1T-titanium diselenide (TiSe2) / PBEsol+DMFT / γ$_{el}$: 1.701 mJ/(mol K²)
MgTaRuRh (F-43m) / DFT-r2SCAN / energy above the convex hull: 0.0 meV per atom / E$_{coh}$ per atom: 5.93 eV/atom / D(E$_{F}$): 0.08 per eV per atom / band value of the electronic specific heat coefficient: 0.72 mJ/(mol K²) / mass per unit volume: 11.28 g/cm3 / DFT+SOC formation energy: -0.580 eV/atom
VTiMoS6 (P3m1), on the lattice of WTiMoS6 / PBEsol+DMFT / γ$_{el}$: 12.600 mJ/(mol K²)
Ta$_{4}$Ni$_{2}$C (Fd-3m) / DFT-r2SCAN / entropy of lattice vibrations at 50 K: 18.9 J/(mol K) / entropy of lattice vibrations at 100 K: 69.3 J/(mol K) / entropy of lattice vibrations at 200 K: 153.3 J/(mol K) / entropy of lattice vibrations at 298 K: 211.4 J/(mol K) / entropy of lattice vibrations at 600 K: 324.8 J/(mol K) / entropy of lattice vibrations at 1000 K: 411.6 J/(mol K)
Sc2CrMn3 (P63/mmc) / DFT-r2SCAN / energy above the convex hull: 7 meV per atom / E$_{coh}$ per atom: 3.64 eV/atom / D(E$_{F}$): 0.92 per eV per atom / band value of the electronic specific heat coefficient: 13.02 mJ/(mol K²) / mass per unit volume: 4.90 g/cm3
Co$_{14}$IrPt (P4/mmm) / DFT-r2SCAN / energy above the convex hull: 25 meV per atom / E$_{coh}$ per atom: 4.94 eV/atom / D(E$_{F}$): 0.75 per eV per atom / band value of the electronic specific heat coefficient: 28.2 mJ/(mol K²) / mass per unit volume: 10.96 g/cm3 / DFT+SOC formation energy: -0.004 eV/atom
Zr$_{2}$TcCo (Fm-3m) / r2SCAN, quasi-harmonic to first order, at constant pressure, with the electrons' part, if any / constant-pressure heat capacity C$_{p}$ at 300 K computed with the r2SCAN functional: 96.0 J/(mol K)
ordered Ga$_{0.2}$Al$_{0.8}$As (I-4m2) / DFT-PBEsol / minimum optical phonon frequency ω$_{min}$ at the Γ point (imaginary modes negative): 63.91 1/cm / mean high-frequency relative permittivity: 10.34 / average linear thermal expansion coefficient at 300 K: 3.622 10⁻⁶/K / overall Grueneisen parameter (T = 300 K): 0.481 / heat capacity C$_{p}$ at 300 K: 44.66 J/(mol K) / entropy S at T = 298.15 K: 59.04 J/(mol K)
GaTe (gallium telluride) (R3m) / r2SCAN+rVV10 / Cv (T = 50 K): 20.6 J/(mol K) / Cv (T = 100 K): 36.0 J/(mol K) / Cv (T = 200 K): 45.4 J/(mol K) / Cv (T = 298 K): 47.8 J/(mol K) / Cv (T = 600 K): 49.4 J/(mol K) / Cv (T = 1000 K): 49.6 J/(mol K) [observed: GaTe (C2/m): heat capacity 48.96 J/(mol K) (298.15 K, adiabatic calorimetry)]
Y$_{3}$AlO$_{6}$ (Cmc2$_{1}$) / r2SCAN, harmonic, at constant volume / lattice specific heat at 298 K in the harmonic approximation (r2SCAN): 189 J/(mol K)
Fe$_{0.41}$Co$_{0.38}$P$_{0.21}$ amorphous alloy / DFT-r2SCAN (remark: a learned potential made the glass) / vibrational contribution to the entropy at 300 K: 3.38 k_B per atom / vibrational zero-point energy: 40.5 meV per atom
MgZrInGa (Pmmm) / DFT-r2SCAN / energy above the convex hull: 42 meV per atom / E$_{coh}$ per atom: 3.56 eV/atom / D(E$_{F}$): 0.30 per eV per atom / band value of the electronic specific heat coefficient: 2.84 mJ/(mol K²) / mass per unit volume: 6.33 g/cm3
FeMg$_{6}$Ge$_{2}$ (P-62m), (11-20) plane strained biaxially by -4.5% / PBEsol+DMFT / γ$_{el}$: 97.65 mJ/(mol K²)
MgB$_{7}$ (magnesium heptaboride) (Imma) / DFT-r2SCAN / entropy of lattice vibrations at 50 K: 1.6 J/(mol K) / entropy of lattice vibrations at 100 K: 8.8 J/(mol K) / entropy of lattice vibrations at 200 K: 32.0 J/(mol K) / entropy of lattice vibrations at 298 K: 62.4 J/(mol K) / entropy of lattice vibrations at 600 K: 155.2 J/(mol K) / entropy of lattice vibrations at 1000 K: 244.0 J/(mol K)
Ni4InSe8 (F-43m) / DFT-r2SCAN / energy above the convex hull: 73 meV per atom / E$_{coh}$ per atom: 3.51 eV/atom / D(E$_{F}$): 0.28 per eV per atom / band value of the electronic specific heat coefficient: 8.7 mJ/(mol K²) / mass per unit volume: 5.88 g/cm3
L12 TiCo3 (Pm-3m) / PBEsol+DMFT / γ$_{el}$: 24.696 mJ/(mol K²)
CrCoGaC (P-3m1) / DFT-r2SCAN / energy above the convex hull: 105 meV per atom / E$_{coh}$ per atom: 4.66 eV/atom / D(E$_{F}$): 0.44 per eV per atom / band value of the electronic specific heat coefficient: 4.12 mJ/(mol K²) / mass per unit volume: 7.43 g/cm3
Zr$_{2}$CoGe$_{2}$ (C2/m) / DFT-r2SCAN / energy above the convex hull: 3 meV per atom / E$_{coh}$ per atom: 5.53 eV/atom / D(E$_{F}$): 0.36 per eV per atom / band value of the electronic specific heat coefficient: 4.25 mJ/(mol K²) / mass per unit volume: 7.60 g/cm3
V$_{2}$Ga (Pnma) / DFT-r2SCAN / energy above the convex hull: 31 meV per atom / E$_{coh}$ per atom: 4.32 eV/atom / D(E$_{F}$): 0.54 per eV per atom / band value of the electronic specific heat coefficient: 3.78 mJ/(mol K²) / mass per unit volume: 6.78 g/cm3
antiperovskite La$_{3}$PbC / DFT-r2SCAN / energy above the convex hull: 0.0 meV per atom / E$_{coh}$ per atom: 5.03 eV/atom / D(E$_{F}$): 0.49 per eV per atom / band value of the electronic specific heat coefficient: 5.80 mJ/(mol K²) / mass per unit volume: 7.34 g/cm3 / DFT+SOC formation energy: -0.588 eV/atom
Sc$_{3}$Ir$_{4}$Al (Pmmm) / DFT-r2SCAN / energy above the convex hull: 26 meV per atom / E$_{coh}$ per atom: 6.60 eV/atom / D(E$_{F}$): 0.09 per eV per atom / band value of the electronic specific heat coefficient: 1.68 mJ/(mol K²) / mass per unit volume: 12.27 g/cm3 / DFT+SOC formation energy: -1.061 eV/atom
Ti$_{10}$PdSb$_{5}$ (I422) / DFT-r2SCAN / energy above the convex hull: 0.0 meV per atom / E$_{coh}$ per atom: 4.56 eV/atom / D(E$_{F}$): 0.60 per eV per atom / band value of the electronic specific heat coefficient: 22.7 mJ/(mol K²) / mass per unit volume: 6.84 g/cm3 / DFT+SOC formation energy: -0.584 eV/atom
Ba$_{6}$Rh$_{2}$PdAu (R3) / DFT-r2SCAN / energy above the convex hull: 61 meV per atom / E$_{coh}$ per atom: 3.41 eV/atom / D(E$_{F}$): 0.66 per eV per atom / band value of the electronic specific heat coefficient: 15.5 mJ/(mol K²) / mass per unit volume: 5.69 g/cm3 / DFT+SOC formation energy: -0.344 eV/atom
amorphous Ti80Nb12Pb8 oxide / r2SCAN+rVV10 (remark: a learned potential made the glass) / vibrational contribution to the entropy at 300 K: 2.19 k_B per atom / vibrational zero-point energy: 72.4 meV per atom